Benchmark for Nb5Si3 (I4/mcm)

Volume
- calculated, PET-OMat-S (machine-learned potential): 16.3 Å³/atom
- calculated, r2SCAN: 16.1 Å³/atom
- calculated, vdW-DF2: 17.06 Å³/atom
- calculated, BEEF-vdW: 16.22 Å³/atom
- calculated, PBE0: 15.9 Å³/atom
- calculated, PBEsol: 15.82 Å³/atom
- calculated, PET-OMAD-S (machine-learned potential): 15.84 Å³/atom
- calculated, vdW-DF3-opt2: 16.04 Å³/atom
- calculated, r²SCAN+D4: 16.01 Å³/atom
- calculated, PBE: 16.21 Å³/atom
- calculated, PBE+D3: 15.7 Å³/atom
- calculated, PET-MAD (a learned potential that was trained on r²SCAN), at its own relaxed structure and not DFT's: 16.14 Å³/atom
- calculated, MACE-MPA-0 (machine-learned potential): 16.12 Å³/atom
- calculated, HSE06: 15.91 Å³/atom
- experiment: 16.03 Å³/atom (diffraction)
- experiment: 15.91 Å³/atom (diffraction)

Lattice constant c
- calculated, LDA: 11.73 Å
- calculated, PBE0: 11.87 Å
- calculated, r2SCAN: 11.88 Å
- calculated, HSEsol: 11.79 Å
- calculated, HSE06: 11.81 Å
- calculated, optB86b-vdW: 11.87 Å
- calculated, r²SCAN+D3: 11.82 Å
- calculated, PBEsol: 11.81 Å
- calculated, vdW-DF3-opt2: 11.86 Å
- calculated, r²SCANh: 11.88 Å
- calculated, OFR2: 11.85 Å
- calculated, AM05: 11.79 Å
- calculated, PBE: 11.92 Å
- calculated, rVV10: 11.98 Å
- experiment: 11.884 Å (α, tetragonal)
- experiment: 5.077 Å (β (T1))

Heat capacity at 300 K
- calculated, r2SCAN: 178.4 J/(K mol Nb5Si3)
- experiment: 181.4 J/(mol K) (heat capacity, 298.15 K)

Young's modulus
- calculated, PBEsol: 329 GPa
- calculated, r2SCAN: 331 GPa
- calculated, r²SCAN+rVV10: 338 GPa
- experiment: 330 GPa

Density
- calculated, r²SCAN+rVV10: 7.11 g/cm³
- calculated, PBEsol: 7.2 g/cm³
- calculated, r2SCAN: 7.07 g/cm³
- calculated, PBE: 7.027 g/cm³
- calculated, LDA: 7.33 g/cm³
- experiment: 7.13 g/cm³ (α, X-ray)
- experiment: 7.16 g/cm³

Lattice constant a
- calculated, rVV10: 6.628 Å
- calculated, vdW-DF-cx: 6.563 Å
- calculated, optB88-vdW: 6.61 Å
- calculated, HSE06: 6.552 Å
- calculated, r2SCAN: 6.586 Å
- calculated, LAK: 6.641 Å
- calculated, PBEsol: 6.548 Å
- calculated, BEEF-vdW: 6.599 Å
- calculated, B3LYP: 6.618 Å
- calculated, optB86b-vdW: 6.581 Å
- calculated, PBE: 6.598 Å
- calculated, r²SCAN0: 6.543 Å
- calculated, LDA: 6.512 Å
- calculated, PBE0: 6.548 Å
- experiment: 10.08 Å (β (T1))
- experiment: 10.018 Å (W5Si3 type)
- experiment: 6.57 Å (α, tetragonal, Cr5B3 type)
- experiment: 10.04 Å (β, W5Si3 type)

Band gap
- calculated, LDA: 0.00 eV
- calculated, rev-vdW-DF2: 0.00 eV
- calculated, vdW-DF2: 0.00 eV
- calculated, HSE06: 0.00 eV
- calculated, r²SCAN+rVV10: 0.00 eV
- calculated, WC: 0.00 eV
- calculated, BEEF-vdW: 0.00 eV
- calculated, PBEsol: 0.00 eV
- calculated, LDA (VWN): 0.00 eV
- calculated, r2SCAN: 0.00 eV
- calculated, optB88-vdW: 0.00 eV
- calculated, PBEsol+DMFT: 0.00 eV
- calculated, PBE: 0.00 eV
- calculated, r²SCAN+SOC: 0.00 eV
- experiment: 0 eV (metallic, no gap)

Melting point
- calculated, PET-MAD corrected by r²SCAN, by thermodynamic integration: 2724 K
- experiment: 2788 K
- experiment: 2793 K
- experiment: 2480 °C, or 2753 K (β, W5Si3 type, congruent)

Thermal expansion at 300 K
- calculated, r2SCAN: 5.9 10⁻⁶/K
- experiment: 8.82 10⁻⁶/K
- experiment: 7.3 10⁻⁶/K

Resistivity at 300 K
- calculated, r2SCAN: 25 μΩ cm
- calculated, phonons alone in r²SCAN, at 300 K: 25.41 μΩ cm
- experiment: 40 μΩ cm